Within DFT-PBEsol, Ga$_{4}$BSb$_{5}$ (R3m) is found to have a lowest optical phonon frequency at Γ (imaginary shown as negative) of 33.68 1/cm.

orthorhombic Cu$_{2}$GeSe$_{3}$ (-1% equibiaxial strain in (010)) was studied in DFT (r2SCAN), where its lowest optical phonon frequency at Γ (imaginary shown as negative) equals 51.11 1/cm.

Nb$_{2}$MoPt (Fm-3m) was studied in DFT-PBEsol, where its lowest optical phonon frequency at Γ (imaginary shown as negative) equals 113.1 1/cm.

Within DFT (LDA), Sn$_{3}$MgO$_{4}$ (Amm2) is found to have a lowest optical phonon frequency at Γ (imaginary shown as negative) of 74.69 1/cm.

Mg$_{2}$HfTiO$_{6}$ (R3) (+1.5% uniaxial deformation along [0001]) was studied in DFT-PBEsol, where its lowest optical phonon frequency at Γ (imaginary shown as negative) equals 184.5 1/cm, its mean clamped-ion dielectric constant equals 4.720, its static refractive index n(0) averaged over directions equals 2.172 and its Δn (n$_{e}$ − n$_{o}$) equals -0.040.

Within DFT (r2SCAN), Li2CuAsS4 (I-42m) is found to have a lowest optical phonon frequency at Γ (imaginary shown as negative) of 95.19 1/cm.

BePb$_{4}$S$_{5}$ (Immm) was studied in DFT-PBEsol, where its lowest optical phonon frequency at Γ (imaginary shown as negative) equals -285.3 1/cm.

Within MACE-MPA-0 (machine-learned potential), LaRuFeSi2 (I-4m2) is found to have a lowest optical phonon frequency at Γ (imaginary shown as negative) of 114.6 1/cm.

Within DFT-PBEsol, Bi$_{2}$O$_{2}$Se (I4/mmm) ([100], [001] shear strain component = +2.4%) is found to have a lowest optical phonon frequency at Γ (imaginary shown as negative) of 53.02 1/cm, a mean phonon thermal conductivity κ$_{ph}$ at a temperature of 300 K of 2.684 W/m·K, a κ$_{lat}$ ⊥ c at 300 K of 3.237 W/m·K, a c-axis κ$_{lat}$ at 300 K of 1.578 W/m·K and an average κ$_{L}$ at 300 K (isotopically pure) of 2.703 W/m·K. As measured, unstrained Bi2O2Se (I4/mmm) has a thermal conductivity of 1 W/(m K) (polycrystal, 295 K, measured total). As measured, unstrained Bi2O2Se (I4/mmm) has a thermal conductivity of 1.74 W/(m K) (single crystal, in the basal plane, 300 K, frequency-domain thermoreflectance) and a thermal conductivity of 0.92 W/(m K) (single crystal, along c, 300 K, frequency-domain thermoreflectance).

GaAl$_{4}$Sb$_{5}$ (Imm2) was studied in DFT-PBEsol, where its lowest optical phonon frequency at Γ (imaginary shown as negative) equals 48.89 1/cm, its mean phonon thermal conductivity κ$_{ph}$ at a temperature of 300 K equals 29.63 W/m·K and its average κ$_{L}$ at 300 K (isotopically pure) equals 30.09 W/m·K.

TaPd$_{2}$Ni (P4/mmm) was studied in DFT-PBEsol, where its lowest optical phonon frequency at Γ (imaginary shown as negative) equals 113.0 1/cm.

Ca$_{3}$InN (Pm-3m) was studied in SevenNet-l3i5 (machine-learned potential), where its lowest optical phonon frequency at Γ (imaginary shown as negative) equals 98.95 1/cm.

Within PET-OMat-S (machine-learned potential), Ni$_{3}$N (P-6m2) is found to have a lowest optical phonon frequency at Γ (imaginary shown as negative) of 115.8 1/cm.

SrCaAuSb (F-43m) was studied in DFT (r2SCAN), where its lowest optical phonon frequency at Γ (imaginary shown as negative) equals 44.87 1/cm.

Within hybrid DFT (HSE06), Ta$_{2}$WMo (Fm-3m) is found to have a lowest optical phonon frequency at Γ (imaginary shown as negative) of 172.7 1/cm.

Nb5S2 (I4/mmm) was studied in r2SCAN+D3(BJ), where its lowest optical phonon frequency at Γ (imaginary shown as negative) equals 38.70 1/cm.

TiGeO$_{4}$ (Cmmm) (at a pressure of 5 GPa) was studied in DFT-PBEsol, where its lowest optical phonon frequency at Γ (imaginary shown as negative) equals 128.0 1/cm.

Within hybrid DFT (HSE06), YTi$_{2}$N$_{3}$ (I4/mmm) (at a pressure of 4.5 GPa) is found to have a lowest optical phonon frequency at Γ (imaginary shown as negative) of 193.5 1/cm.

SnGe3O6 (R3) (at 0.5 GPa) was studied in optB88-vdW, where its lowest optical phonon frequency at Γ (imaginary shown as negative) equals 125.7 1/cm.

VCr3B2 (Fmm2) (+0.8% uniaxial strain along [001]) was studied in DFT-PBEsol, where its lowest optical phonon frequency at Γ (imaginary shown as negative) equals -126.9 1/cm.

TaMoAsSb (Imm2) was studied in PET-OMAD-S (machine-learned potential), where its lowest optical phonon frequency at Γ (imaginary shown as negative) equals 114.7 1/cm.

Within PET-OMat-S (machine-learned potential), CdSe (I4/m) is found to have a lowest optical phonon frequency at Γ (imaginary shown as negative) of 27.64 1/cm.

Within PET-MAD-S 1.6 (machine-learned potential), W$_{3}$Mo$_{3}$Al$_{2}$C$_{4}$ (P3m1) is found to have a lowest optical phonon frequency at Γ (imaginary shown as negative) of 46.69 1/cm.

Within DFT-PBEsol, SrAg$_{2}$PbS$_{4}$ (I-42m) (+1.5% strain along the [100] axis, no transverse cell relaxation) is found to have a lowest optical phonon frequency at Γ (imaginary shown as negative) of 56.21 1/cm.

Within SevenNet-l3i5 (machine-learned potential), FeNbVO$_{6}$ (P1) (remark: doubtful: it relaxed to a cell whose proportions differ from the given one's by over 8%) is found to have a lowest optical phonon frequency at Γ (imaginary shown as negative) of 98.88 1/cm.

Within DFT-PBEsol, RbAlSe2O8 (P-3m1) is found to have a lowest optical phonon frequency at Γ (imaginary shown as negative) of -148.2 1/cm.

HfO2 (P42/nmc) (+2% uniaxial strain along [110]) was studied in DFT (r2SCAN), where its lowest optical phonon frequency at Γ (imaginary shown as negative) equals 11.84 1/cm, its mean clamped-ion dielectric constant equals 4.734 and its static refractive index n(0) averaged over directions equals 2.176. Experiment gives unstrained HfO2 (phase not stated) an electronic permittivity of 4 (refractive index squared) and a refractive index of 1.95 (infrared).

ScAlPAs (R3m) (-0.5% equibiaxial strain in (11-20)) was studied in DFT-PBEsol, where its lowest optical phonon frequency at Γ (imaginary shown as negative) equals 17.59 1/cm, its mean clamped-ion dielectric constant equals 9.383 and its static refractive index n(0) averaged over directions equals 3.063.

Within DFT (r2SCAN), Ba$_{4}$SeTe$_{3}$ (Cmmm) (-0.8% equibiaxial strain in (001)) is found to have a lowest optical phonon frequency at Γ (imaginary shown as negative) of 43.50 1/cm, a mean clamped-ion dielectric constant of 5.230 and a static refractive index n(0) averaged over directions of 2.287.

Within DFT (r2SCAN), CaScLi$_{2}$Ga$_{2}$ (P-3m1) (+3% equibiaxial strain in (0001)) is found to have a lowest optical phonon frequency at Γ (imaginary shown as negative) of 76.46 1/cm.

Within MACE-MPA-0 (machine-learned potential), MgSc$_{2}$O (R3m) is found to have a lowest optical phonon frequency at Γ (imaginary shown as negative) of 86.30 1/cm.

Within PET-OMat-S+D3(BJ) (machine-learned potential), Y2CBr2 (R-3m) is found to have a lowest optical phonon frequency at Γ (imaginary shown as negative) of 79.39 1/cm.